Simulation summary

tetragonal Zr2Ir2In [P4/mbm]
functional: DFT (r2SCAN)
volume: 19 Å^3/atom

orthorhombic ZrV5Ga2N2 [Amm2]
functional: DFT (r2SCAN)
volume: 13 Å^3/atom

hexagonal ScMg11 [P-62m], spin-paired calculation
functional: DFT (r2SCAN)
volume: 23 Å^3/atom

tetragonal Hf4CuAu [P4/mmm]
functional: DFT (r2SCAN)
volume: 19 Å^3/atom

monoclinic Pb2AuBr6 [P2_1/c]
functional: r2SCAN+rVV10
volume: 30 Å^3/atom

rhombohedral Pb2Sn2MgTe5 [R3m]
functional: DFT (LDA)
volume: 30 Å^3/atom

rhombohedral Ca4Se3 [R-3m]
functional: PET-OMat-S (machine-learned potential)
volume: 29 Å^3/atom

trigonal FePdSbO6 [P-31c]
functional: r2SCAN+U
volume: 11 Å^3/atom

rhombohedral CaZnGe2 [R-3m]
functional: hybrid DFT (HSE06)
volume: 22 Å^3/atom

orthorhombic FeAu2In [Pmmm]
functional: DFT (PBEsol)
volume: 17 Å^3/atom

cubic K2SnCl6 [Fm-3m], -2.25% uniaxial strain along [110]
functional: DFT (PBEsol)
volume: 27 Å^3/atom
lab value: unstrained K2SnCl6 (Fm-3m): volume = 27.45 Å³/atom (diffraction)

tetragonal BaCu5ZnP2 [P4/mmm]
functional: DFT (r2SCAN)
volume: 16 Å^3/atom

rhombohedral Na3Cr3TiSe8 [R-3m]
functional: DFT (r2SCAN)
volume: 22 Å^3/atom

Hf3Nb5Ru4 [I4/mmm], -1% uniaxial strain along [001]
functional: SevenNet-l3i5 (machine-learned potential)
volume: 18 Å^3/atom

Ag2InGaGeO6 [C2]
functional: DFT (PBEsol)
volume: 14 Å^3/atom

B4 MgS
functional: PET-OMAD-S (machine-learned potential)
volume: 23 Å^3/atom
lab value: MgS (Fm-3m): volume = 17.61 Å³/atom (diffraction)

monoclinic ZrSiP2 [Pm]
functional: DFT (r2SCAN)
volume: 17 Å^3/atom

monoclinic PbAl2O4 [P2_1]
functional: DFT (r2SCAN)
volume: 14 Å^3/atom
lab value: PbAl2O4 (P1): volume = 14.14 Å³/atom (diffraction)

cubic NbCu3Po4 [P-43m]
functional: r2SCAN+rVV10
volume: 28 Å^3/atom

CuScSnSe3 [Cmcm]
functional: DFT (r2SCAN)
volume: 22 Å^3/atom

rhombohedral Ti8C5 [R-3m]
functional: DFT (r2SCAN)
volume: 12 Å^3/atom

orthorhombic Ba7Ca5 [Cmmm]
functional: DFT (r2SCAN)
volume: 56 Å^3/atom

cubic MgScRhSn [F-43m]
functional: DFT (PBEsol)
volume: 18 Å^3/atom

KCdN3O6 [R3]
functional: DFT (r2SCAN)
volume: 14 Å^3/atom
lab value: volume = 13.80 Å³/atom (diffraction)

Cs2PuAs2O6 [C2/m]
functional: r2SCAN+rVV10
volume: 20 Å^3/atom

tetragonal CuGa4Al [I4/mcm]
functional: DFT (r2SCAN)
volume: 16 Å^3/atom

Ba12Zn11PdZr2S28 [P1]
functional: HSEsol
volume: 24 Å^3/atom

rhombohedral AlRhF6 [R-3], -1.5% axial strain in the [1-100] direction
functional: DFT (r2SCAN)
volume: 11 Å^3/atom

orthorhombic NiSnIn [Imma]
functional: DFT (r2SCAN)
volume: 20 Å^3/atom

monoclinic Cs7Fe4S8 [Cc]
functional: r2SCAN+rVV10
volume: 31 Å^3/atom

tetragonal Sr2LaSnO [P4/mmm]
functional: SevenNet-0 (machine-learned potential)
volume: 27 Å^3/atom

rhombohedral Po [R-3m]
functional: vdW-DF2
remark: doubtful
volume: 42 Å^3/atom
lab value: volume = 36.61 Å³/atom (diffraction)